Simulation summary

In experiments on TiB2 (P6/mmm), the linear thermal expansion coefficient is 8.28 10⁻⁶/K, the linear thermal expansion coefficient is 6.6 10⁻⁶/K (hexagonal, in the basal plane, 298 to 1273 K), the linear thermal expansion coefficient is 9.3 10⁻⁶/K (along c, 300 to 1073 K, push-rod dilatometry) and the heat capacity is 10.551 cal/(mol K) (298 K).
Task: estimate the GGA-PBEsol result for AlB2-type TiB2 [P6/mmm].
Answer: lowest optical phonon at the zone centre (negative if imaginary) 525.5 cm⁻¹, mean linear thermal expansion coefficient at 300 K 4.644 10⁻⁶/K, thermal expansion coefficient across the c axis at 300 K 3.498 10⁻⁶/K, thermal expansion coefficient along the c axis at 300 K 6.936 10⁻⁶/K, mean Grüneisen parameter at 300 K 1.277 and heat capacity at constant pressure at 300 K 43.71 J/(mol K)